r²SCAN gives Sc6GeTe3S2 (space group C2/m, monoclinic) an E above hull of 30 meV/atom, a cohesive energy of the solid of 4.94 eV atom⁻¹, a DOS at EF of 0.49 per eV per atom, a bare Sommerfeld coefficient of 13.8 mJ/(mol K²), a density of 4.97 g/cm3 and a spin-orbit-corrected formation energy per atom of -1.540 eV atom⁻¹. r2SCAN+U gives Cr6O11 (space group P-1) an E above hull of 12 meV/atom, a DOS at EF of 0.28 per eV per atom, a bare Sommerfeld coefficient of 11.1 mJ/(mol K²) and a density of 4.94 g/cm3. r²SCAN gives MgAuZn2 (space group Cmcm) an E above hull of 41 meV/atom, a cohesive energy of the solid of 2.29 eV atom⁻¹, a DOS at EF of 0.30 per eV per atom, a bare Sommerfeld coefficient of 2.84 mJ/(mol K²), a density of 8.41 g/cm3 and a spin-orbit-corrected formation energy per atom of -0.290 eV atom⁻¹. r2SCAN+rVV10 predicts that Cs2Pd3Te4 (space group Fmmm, orthorhombic) has a lattice vibrational entropy at 50 K of 93.6 J/(mol K), a lattice vibrational entropy at 100 K of 200.7 J/(mol K), a lattice vibrational entropy at 200 K of 338.4 J/(mol K), a lattice vibrational entropy at 298 K of 424.8 J/(mol K), a lattice vibrational entropy at 600 K of 579.6 J/(mol K) and a lattice vibrational entropy at 1000 K of 693.0 J/(mol K). PBEsol+DMFT gives B19 TiAu (space group Pmma) a coefficient of the T-linear term in the electronic heat capacity of 15.602 mJ/(mol K²). a learned potential, harmonic, on a structure that the potential relaxed and DFT didn't predicts that BaTa2Si4O14 (space group Pc) has an upper-to-lower edge frequency ratio of the lowest phonon band gap (machine-learning potential, 1 if no gap) of 1.06, a MLIP zero-point energy E_ZPE of 88.8 meV/atom and a vibrational entropy at 298 K by a learned potential of 363 J/(mol K). PBEsol, harmonic, at constant volume gives Ag2TiO3 (space group C2/c, monoclinic) a constant-volume heat capacity at 298 K (PBEsol, harmonic approximation) of 124.2 J/(mol K). r²SCAN gives Sr2ScS3 (space group P-3m1, trigonal) an E above hull of 89 meV/atom, a cohesive energy of the solid of 5.01 eV atom⁻¹, a DOS at EF of 0.32 per eV per atom, a bare Sommerfeld coefficient of 4.50 mJ/(mol K²) and a density of 3.72 g/cm3. r2SCAN+rVV10 predicts that FrAmTe4 (space group P4/nbm, tetragonal) has an E above hull of 10 meV/atom, a DOS at EF of 0.49 per eV per atom, a bare Sommerfeld coefficient of 6.84 mJ/(mol K²), a density of 7.01 g/cm3 and a spin-orbit-corrected formation energy per atom of -0.990 eV atom⁻¹. r2SCAN+U gives YCrW2O8 (space group P2/c, monoclinic) a CV,m at 50 K of 29 J/(mol K), a CV,m at 100 K of 85 J/(mol K), a CV,m at 200 K of 175 J/(mol K), a CV,m at 298 K of 224 J/(mol K), a CV,m at 600 K of 276 J/(mol K) and a CV,m at 1000 K of 290 J/(mol K). r2SCAN+rVV10 predicts that C7H7ClCoN2O4 (space group C2/c, monoclinic) has a lattice vibrational entropy at 50 K of 26 J/(mol K), a lattice vibrational entropy at 100 K of 84 J/(mol K), a lattice vibrational entropy at 200 K of 180 J/(mol K), a lattice vibrational entropy at 298 K of 264 J/(mol K), a lattice vibrational entropy at 600 K of 471 J/(mol K) and a lattice vibrational entropy at 1000 K of 678 J/(mol K). PBEsol+DMFT predicts that FeCoSi (space group Pnma, orthorhombic) has a coefficient of the T-linear term in the electronic heat capacity of 27.666 mJ/(mol K²). GGA-PBEsol predicts that Ag2CdSiTe4 (space group I-42m) has a lowest zone-centre optic mode frequency (negative when imaginary) of 27.83 cm⁻¹, a mean linear expansion coefficient α at room temperature of 5.331 ppm/°C, a Grüneisen parameter at room temperature of 0.595, a Cp at room temperature of 191.76 J/(mol K) and an entropy at 298.15 K of 358.48 J/(mol K). r²SCAN predicts that Nb30Cu20Ni20Ti15Zr15 glass (remark: a learned potential made the glass) has an electronic density of states at the Fermi energy of 0.89 per eV per atom and a bare band specific-heat coefficient γb of 2.5 ×10⁻⁴ k_B/K per atom. r²SCAN gives AgAl (space group R-3m) an E above hull of 18 meV/atom, a cohesive energy of the solid of 3.26 eV atom⁻¹, a DOS at EF of 0.25 per eV per atom, a bare Sommerfeld coefficient of 1.20 mJ/(mol K²) and a density of 6.77 g/cm3. r2SCAN, harmonic, at constant volume gives ilmenite-type NaNbO3 (space group R-3, rhombohedral) a Cv (r2SCAN, harmonic, T = 298 K) of 95.5 J/(mol K). r²SCAN predicts that Y4Pd15Sb (space group P4/mmm) has an E above hull of 7 meV/atom, a cohesive energy of the solid of 4.81 eV atom⁻¹, a DOS at EF of 0.24 per eV per atom, a bare Sommerfeld coefficient of 11.4 mJ/(mol K²), a density of 10.15 g/cm3 and a spin-orbit-corrected formation energy per atom of -0.779 eV atom⁻¹. PBEsol+DMFT gives TaV4S8 (space group C2/m) a coefficient of the T-linear term in the electronic heat capacity of 125.42 mJ/(mol K²). r²SCAN gives RuIrO4 (space group I4_1md, tetragonal) a lattice vibrational entropy at 50 K of 3.0 J/(mol K), a lattice vibrational entropy at 100 K of 16.2 J/(mol K), a lattice vibrational entropy at 200 K of 52.2 J/(mol K), a lattice vibrational entropy at 298 K of 88.2 J/(mol K), a lattice vibrational entropy at 600 K of 172.8 J/(mol K) and a lattice vibrational entropy at 1000 K of 244.2 J/(mol K). r²SCAN predicts that Ag6InGa (space group P4/mmm) has an E above hull of 29 meV/atom, a cohesive energy of the solid of 2.81 eV atom⁻¹, a DOS at EF of 0.28 per eV per atom, a bare Sommerfeld coefficient of 5.28 mJ/(mol K²) and a density of 9.78 g/cm3. r²SCAN predicts that Ta7Co6 (space group R-3m) has an E above hull of 51 meV/atom, a cohesive energy of the solid of 6.62 eV atom⁻¹, a DOS at EF of 0.94 per eV per atom, a bare Sommerfeld coefficient of 28.9 mJ/(mol K²), a density of 14.62 g/cm3 and a spin-orbit-corrected formation energy per atom of -0.157 eV atom⁻¹. r2SCAN+rVV10 gives Ta2PdSe6 (space group C2/m) an E above hull of 0.0 meV/atom, a cohesive energy of the solid of 4.93 eV atom⁻¹, a DOS at EF of 0.14 per eV per atom, a bare Sommerfeld coefficient of 2.97 mJ/(mol K²), a density of 7.79 g/cm3 and a spin-orbit-corrected formation energy per atom of -0.781 eV atom⁻¹. As measured, it has a Sommerfeld coefficient of 6.399 mJ/(mol K²) (by relaxation calorimetry, on a polycrystal). r²SCAN predicts that V4Mo2Ge3C3 (space group C2/c, monoclinic) has an E above hull of 64 meV/atom, a cohesive energy of the solid of 5.75 eV atom⁻¹, a DOS at EF of 0.66 per eV per atom, a bare Sommerfeld coefficient of 18.8 mJ/(mol K²) and a density of 7.35 g/cm3. r2SCAN+rVV10 gives zinc-blende ZnPo a lattice vibrational entropy at 50 K of 19.6 J/(mol K), a lattice vibrational entropy at 100 K of 42.6 J/(mol K), a lattice vibrational entropy at 200 K of 73.0 J/(mol K), a lattice vibrational entropy at 298 K of 92.2 J/(mol K), a lattice vibrational entropy at 600 K of 126.4 J/(mol K) and a lattice vibrational entropy at 1000 K of 151.8 J/(mol K).